Simulation summary

[SOGGA] Bi3InAu2 (space group Amm2, no. 38): electronic DOS in a window of about ±0.2 eV centered on the Fermi energy = 0.504 states/eV per atom
[r2SCAN] CoV7 (space group I4/mmm, no. 139): electronic DOS in a window of about ±0.2 eV centered on the Fermi energy = 0.866 states/eV per atom
[PBEsol] La3MgN (space group Pmmm, no. 47), -3% biaxial strain in the (010) plane, other dimensions held: electronic DOS in a window of about ±0.2 eV centered on the Fermi energy = 1.048 states/eV per atom, ΔE vs. the undeformed cell = 14.23 meV atom⁻¹, average in-plane stress (tensile positive) = -2.951 GPa
[PBEsol] Rh5Pd (space group P4/mmm): electronic DOS in a window of about ±0.2 eV centered on the Fermi energy = 1.476 states/eV per atom
[HSEsol] WTa2SiC4 (space group P3m1, no. 156), +0.8% biaxial strain in the (0001) plane: electronic DOS in a window of about ±0.2 eV centered on the Fermi energy = 0.363 states/eV per atom, ΔE vs. the undeformed cell = 1.658 meV atom⁻¹, average in-plane stress (tensile positive) = 2.736 GPa
[r2SCAN] BAl3PSb3 (space group R3m, no. 160): electronic DOS in a window of about ±0.2 eV centered on the Fermi energy = 0.081 states/eV per atom
[rMS-RPBEl] Sr2CuO3 (space group Immm), +2% biaxial strain in the (010) plane: electronic DOS in a window of about ±0.2 eV centered on the Fermi energy = 0.125 states/eV per atom, ΔE vs. the undeformed cell = 5.984 meV atom⁻¹, average in-plane stress (tensile positive) = 3.358 GPa
[r2SCAN] Al2ZnCu5 (space group Cmmm, no. 65): electronic DOS in a window of about ±0.2 eV centered on the Fermi energy = 0.199 states/eV per atom
[r²SCAN+SOC] BiSnCu (space group R-3m, no. 166), at 1.5 GPa (remark: doubtful): electronic DOS in a window of about ±0.2 eV centered on the Fermi energy = 0.422 states/eV per atom
[TM] PdFe2Ti3 (space group P4/mmm, no. 123): electronic DOS in a window of about ±0.2 eV centered on the Fermi energy = 0.598 states/eV per atom
[HSE06] Sc4PdNi3 (space group R-3m): electronic DOS in a window of about ±0.2 eV centered on the Fermi energy = 0.536 states/eV per atom
[LDA+SOC] InPd (space group Pm-3m, no. 221), +2.25% uniaxial strain along [111], other dimensions held: electronic DOS in a window of about ±0.2 eV centered on the Fermi energy = 0.357 states/eV per atom, average electron speed at the Fermi level = 9.785 10⁵ m/s, ΔE vs. the undeformed cell = 5.437 meV atom⁻¹, axial stress under uniaxial loading (tensile positive) = 4.577 GPa
[r2SCAN] CuSbS (space group Pmn21, no. 31): electronic DOS in a window of about ±0.2 eV centered on the Fermi energy = 0.341 states/eV per atom
[vdW-DF-C09] In3MgBa (space group I-4m2, no. 119), +1% biaxial strain in the (001) plane: electronic DOS in a window of about ±0.2 eV centered on the Fermi energy = 0.338 states/eV per atom, ΔE vs. the undeformed cell = 1.399 meV atom⁻¹, average in-plane stress (tensile positive) = 0.654 GPa
[r2SCAN] trimanganese silicide (space group P63/mmc, no. 194), spins parallel: electronic DOS in a window of about ±0.2 eV centered on the Fermi energy = 0.423 states/eV per atom, spin polarization around the Fermi energy = -2.76 %, largest atomic spin magnetic moment = 3.220 μB [observed: Mn3Si (Fm-3m): ordered moment = 0.19 μB (single crystal, for Mn, single-crystal neutron diffraction)]
[r2SCAN] InPd2Sr (space group P63/mmc, no. 194), +1% uniaxial strain along [11-20], other dimensions held: electronic DOS in a window of about ±0.2 eV centered on the Fermi energy = 0.465 states/eV per atom, ΔE vs. the undeformed cell = 0.701 meV atom⁻¹, axial stress under uniaxial loading (tensile positive) = 1.084 GPa